{"compound": "vanadium(IV) selenide", "space_group": "P6_3/mmc, No. 194", "system": "N_i^{0} defect, in the vanadium-rich limit, using a cell of 36 atoms", "method": "SevenNet-0 (machine-learned potential)", "remark": "doubtful: it includes the strain energy of another functional's geometry", "formation energy E_f [eV]": 1.41}
{"compound": "monoclinic YNbO4(010) on top of hexagonal BN(0001)", "method": "r²SCAN+rVV10", "work of separation [J/m^2]": 0.30, "closest atomic contact across the interface [angstrom]": 2.92, "interface dipole [eV]": 0.09}
{"compound": "Bi2Se4Sr", "space_group": "R-3m, No. 166", "method": "r²SCAN+rVV10", "shear modulus of elasticity [GPa]": 21.6, "elastic modulus [GPa]": 54.0, "Poisson ratio": 0.25, "volumetric mass density [g/cc]": 6.60, "bulk modulus −V(∂P/∂V) [GPa]": 34.2, "A_U": 1.3}
{"compound": "CaMg2N2", "space_group": "P-3m1", "experiment": "band gap = 3.2 eV (trigonal P-3m1, powder, 300 K, diffuse reflectance), band gap = 3.25 eV (powder, optical reflectance)", "method": "HSE06", "calculated min. direct gap [eV]": 3.26, "calculated band gap with SOC [eV]": 3.26}